- SrZnOSe (No. 160): rev-vdW-DF2 ρ 4.93 g/cm3, E$_{compound}$ − E$_{competing}$ phases 8 meV per atom
- (100) VP$_2$O$_7$ surface (No. 4), outermost layer O, subsurface O, from the bulk band edges: r2SCAN+U valence band maximum below the vacuum level 8.19 eV
- C$_{14}$H$_{11}$CsO$_4$ (No. 15): r2SCAN+rVV10 electron occupation of the 5p subshell per cesium atom 6.0, band center ε_5p − E$_{VBM}$ of occupied Cs states -5.73 eV, electron occupation of the 1s subshell per hydrogen atom 0.7, band center ε_1s − E$_{VBM}$ of occupied H states -5.22 eV, electron occupation of the 2p subshell per carbon atom 2.7, band center ε_2p − E$_{VBM}$ of occupied C states -4.08 eV
- (0001) Sr$_3$V$_2$O$_8$ surface (No. 166), outermost layer Sr, subsurface 3 O, from the bulk band edges: HSE06 valence band maximum below the vacuum level 5.37 eV
- Au$_6$Cu (No. 123): PBEsol min. optical phonon freq. at Γ (imag. as negative) 57.47 cm^-1, phonon-limited in-plane resistivity ρ$_{ab}$ at room temperature 6.586 μΩ·cm, ρ$_{ph}$(300 K) along c 6.061 μΩ·cm, electron-phonon coupling constant λ 0.201, electron mean free path at room temperature 23.67 nm
- Sc$_{12}$IrIn$_3$ (No. 123): r2SCAN atomic volume 22.3 Å3/atom
- BaMgSnTe3 (P21/m), 119Sn Mössbauer spectrum: r2SCAN+rVV10 Sn IS vs. CaSnO$_3$ or SnO$_2$ 3.69 mm/s, electric quadrupole splitting at the tin nucleus 0.67 mm/s, principal EFG component V$_{zz}$ at the Sn site -8.01 ×10²¹ V/m², EFG asymmetry (Sn) 0.20
- InTi4N2S (P-6m2): r2SCAN formation energy per atom -1.49 eV atom⁻¹
- Ba$_2$AuGa$_2$ (No. 15): r2SCAN imaginary part of the interband dielectric function at 0.5 eV 36, imaginary part of the interband dielectric function at 0.75 eV 37, imaginary part of the interband dielectric function at 1 eV 31, imaginary part of the interband dielectric function at 1.25 eV 23, imaginary part of the interband dielectric function at 1.5 eV 21, imaginary part of the interband dielectric function at 2 eV 16
- Ca2Cu4Se3S (Cm): HSE06 average distance from S to its 4 nearest neighbors 2.409 Å, average distance from Se to its 4 nearest neighbors 2.513 Å
- Ta2Ge (I4/mmm), on the lattice of Ta2Sn: PBEsol min. optical phonon freq. at Γ (imag. as negative) 131.1 cm^-1
- Ag$_2$SeF$_6$ (No. 136): derived from HSE06, and from the study of self-trapping (r2SCAN, with the carrier's self-interaction removed), with any spin-orbit correction calculated band gap (including any spin-orbit correction) minus the self-trapped electron level depth 1.06 eV
- Ti$_3$VC$_2$N$_2$ (No. 99): optB86b-vdW atomic volume 9.5 Å3/atom
- Ir(001) on KBr(110) (rock salt structure): r2SCAN+rVV10 interfacial distance 2.26 Å
- MgF$_2$·2H$_2$O (No. 12): HSE06 calculated band-gap energy 7.70 eV
- ZnAl$_2$O$_4$ spinel: HSE06 calculated E$_g$ (direct) 5.991 eV
- body-centered cubic Ag: SG4 atomic volume 16.8 Å3/atom; vs experimental value: Ag (Fm-3m): volume 16.87 Å³/atom (diffraction)
- film of Sb$_2$S$_3$(100) (Pnma) on Si$_3$N$_4$(10$\bar{1}$0) (P6$_3$/m): r2SCAN+rVV10 with HSE06 band edges valence band discontinuity ΔE$_v$ (positive if higher in Sb$_2$S$_3$) 0.36 eV, conduction band discontinuity ΔE$_c$ (positive if higher in Sb$_2$S$_3$) -3.65 eV
- L21 Co$_2$FeAl: r2SCAN wavelength at the reflectance minimum 430 nm, reflectance at the dip minimum 52 %
- S (No. 2), under 0.5 GPa pressure: r2SCAN+D3(BJ) atomic volume 25.1 Å3/atom; vs experimental value: S (Fddd) at ambient pressure: volume 26.15 Å³/atom (293 K, diffraction)
- NaBH$_4$ (No. 137): r2SCAN one-dimensional rms displacement of Na atoms at 298 K 0.171 Å, one-dimensional rms displacement of B atoms at 298 K 0.148 Å, one-dimensional rms displacement of H atoms at 298 K 0.224 Å
- Y$_2$Mn$_3$Te$_3$O$_{18}$ (No. 167): r2SCAN+rVV10 ρ 5.26 g/cm3, E$_{compound}$ − E$_{competing}$ phases 17 meV per atom, atomization energy per atom 5.00 eV atom⁻¹
- NiGaRhO4 (P4122): r2SCAN+U atomic volume 10.4 Å3/atom
- ordered Sn$_{0.125}$Ge$_{0.625}$Si$_{0.25}$ (No. 156): PBEsol (remark: metallic, and in good metals electrons carry most of the heat; the lattice part leaves out scattering by electrons, so may be too high) min. optical phonon freq. at Γ (imag. as negative) 41.10 cm^-1, average lattice thermal conductivity at room temperature 20.45 W/(m·K), κ$_L$ perpendicular to c at room temperature 24.41 W/(m·K), c-axis lattice thermal conductivity at room temperature 12.52 W/(m·K), isotropic average of the lattice thermal conductivity tensor at room temperature in the absence of isotopic disorder 22.32 W/(m·K)